Computed values

rock-salt BaSe, at 4 GPa by PBEsol -> atomic volume 32.5 Å3/atom; vs observed: BaSe (Fm-3m) at ambient pressure: volume = 35.94 Å³/atom (diffraction)